First-principles data

r2SCAN shifted to the HSE06 gap gives Zn2SiO4 phase II a no(589 nm) of 1.76 and a nc(589 nm) of 1.74. Measurements on Zn2SiO4 (R-3) find a refractive index of 1.719 (powder, at 589 nm, along c, grain immersion in white light). Measurements on Zn2SiO4 (willemite) find a refractive index of 1.691 (single crystal, at 589 nm, in the basal plane, natural crystal, 1.33% impurities).

DFT-HSE06 gives delta-K3AlF6 (-2% (001) biaxial strain) a calculated energy band gap of 8.74 eV.

DFT-r2SCAN predicts that ScTiCoRu [P4mm] has an interband contribution to ε2 at 0.5 eV of 24, an interband contribution to ε2 at 0.75 eV of 31, an interband contribution to ε2 at 1 eV of 32, an interband contribution to ε2 at 1.25 eV of 26, an interband contribution to ε2 at 1.5 eV of 25 and an interband contribution to ε2 at 2 eV of 23.

DFT-r2SCAN gives KNa2GaO3 [Pnma] (at T = 300 K) a phonon thermal conductivity of 1.8 W m-1 K-1, a κL (isotopically pure) of 1.8 W m-1 K-1, a lattice thermal conductivity κL for 100 nm grains of 1.5 W m-1 K-1, a thermal diffusivity of the lattice of 0.72 mm²/s, a volumetric heat capacity at constant volume of 2.43 MJ/(m³ K) and a heat-capacity-weighted anharmonic linewidth (% of frequency) of 6.7.

DFT-r2SCAN predicts that Sc4RhAu2Zn [R-3m] has an average volume per atom of 18.5 Å³ per atom.

r2SCANh gives Sr2SnGe3(PO4)6 [Cm] an average volume per atom of 12.2 Å³ per atom.

mBJ predicts that B5PAs2Sb2 [Imm2] has an electron effective mass of 0.38 m_e.

r2SCAN+rVV10 predicts that C8H6N3NaO2 [C2/c] has an average volume per atom of 9.8 Å³ per atom.

SCAN+rVV10 predicts that Sb3TeS [P2/c] (2 + 2 superlattice) (remark: doubtful: it includes the strain energy of another functional's geometry) has a formation enthalpy of -0.06 eV per atom.

r2SCAN+rVV10 gives Te_{I} (site 1 of 2) in KScTl2I6 [R3] (1 of 18 replaced) a substitutional energy of 2.16 eV.

PBEsol, with HSE06's band energies gives defect chalcopyrite HgGa2Se4 an acoustic-phonon resistivity share ρac/ρ for electrons (nearest 5%) of 0.00 %, an electron momentum scattering time of 51 fs, a μe (best axis, full e–ph matrix elements) of 610 cm²/Vs, a magnitude of the Seebeck coefficient at an electron concentration of 10¹⁸ cm⁻³ in that model of 240 μV K⁻¹, an n-type density-of-states effective mass from HSE06 bands of 0.15 m_e and a μn in the basal plane of a hexagonal, trigonal or tetragonal structure of 610 cm²/Vs.

DFT-PBEsol gives TaIrSi [F-43m] (-0.75% biaxial strain in the (001) plane) a lowest zone-centre optic mode frequency (negative when imaginary) of 203.2 1/cm, an average lattice thermal conductivity at 300 K of 50.41 W m-1 K-1, an in-plane (⊥ c) lattice thermal conductivity at 300 K of 50.87 W m-1 K-1, a κL,c(300 K) of 49.49 W m-1 K-1 and a directionally averaged lattice thermal conductivity at 300 K without isotope scattering of 50.97 W m-1 K-1.

r2SCAN+U predicts that Mg3MnO4 [Pm-3m] has a formation enthalpy of -2.75 eV per atom.

r2SCAN+U, scaled to measurement predicts that MgZn2TeSe2 [I-4m2] has an Eem(Mn²⁺) from r²SCAN+U of 2.28 eV.

PBEsol+DMFT at 600 K, paramagnetic predicts that Rb3PdO2 [P41212] (double counting: following, kelvin: 600) has a DMFT band gap in the paramagnetic phase of 1.0 eV, a maximum persistent local magnetic moment along one axis in the paramagnetic state (DMFT) of 0.80 Bohr magnetons and a maximum instantaneous local moment along a single axis (DMFT) of 1.04 Bohr magnetons.

HSE06+SOC predicts that BiInSe2 [C2/m] has an intrinsic S(300 K) along the σ_max axis of 62 μV K⁻¹, an intrinsic S(600 K) along the σ_max axis of 100 μV K⁻¹, an intrinsic S(900 K) along the σ_max axis of 114 μV K⁻¹, a zero-doping Seebeck coefficient at 300 K in the second most conductive principal direction of -30 μV K⁻¹, a zero-doping Seebeck coefficient at 600 K in the second most conductive principal direction of -55 μV K⁻¹ and a zero-doping Seebeck coefficient at 900 K in the second most conductive principal direction of -74 μV K⁻¹.

r2SCAN+rVV10 gives C15H14O5S [P-1] an occupation n_3p per S atom of 1.4 and a barycentre of the filled part of the S 3p band referenced to the valence band edge Ev of -7.50 eV.

DFT-r2SCAN gives Rh3PdGe4 [Pm] a N_4d(EF) of Rh in states/(eV·Rh atom) of 0.32, a N_4d(EF) of Pd in states/(eV·Pd atom) of 0.10, a N_4s(EF) of Ge in states/(eV·Ge atom) of 0.026 and a N_4p(EF) of Ge in states/(eV·Ge atom) of 0.21.

r2SCAN with hybrid band edges gives amorphous HfO2/Si (remark: a learned potential made the glass; this method failed its lab check) an electron barrier height of 1.608 eV and a hole barrier height of 3.508 eV. Experiment gives the interface of Si with HfO2 a conduction band offset of 1.5 eV (HfO2's edge is the higher, approximate) and a valence band offset of 3.1 eV (Si's edge is the higher, film, XPS).

optPBE-vdW gives RbZnInCl6 [P312] a formation enthalpy of -1.52 eV per atom.

r2SCAN+rVV10 gives C6H8N6 [C2/c] a mean atoms-in-molecules (AIM) basin volume for C of 7.9 Å^3, a mean atoms-in-molecules (AIM) basin volume for H of 5.8 Å^3 and a mean atoms-in-molecules (AIM) basin volume for N of 13.0 Å^3.

SevenNet-l3i5 (machine-learned potential) predicts that Mn4GaZn [Cmmm] has a lowest zone-centre optic mode frequency (negative when imaginary) of 68.24 1/cm.

r2SCAN+rVV10 predicts that K6Po2O [P-3m1] has a formation enthalpy of -1.15 eV per atom.

r2SCAN+SOC gives Sc6Ir5Pt [Cmmm] a calculated energy band gap of 0.00 eV.